Simulation summary

Task: estimate the PBEsol+DMFT result for Nb5Se4 (space group I4/m).
Answer: electronic heat capacity coefficient γ 12.249 mJ/(mol K²)
In experiments on Nb5Se4 (I4/m), the Sommerfeld coefficient is 18.09 mJ/(mol K²) (at a low temperature, by heat capacity, on a polycrystal).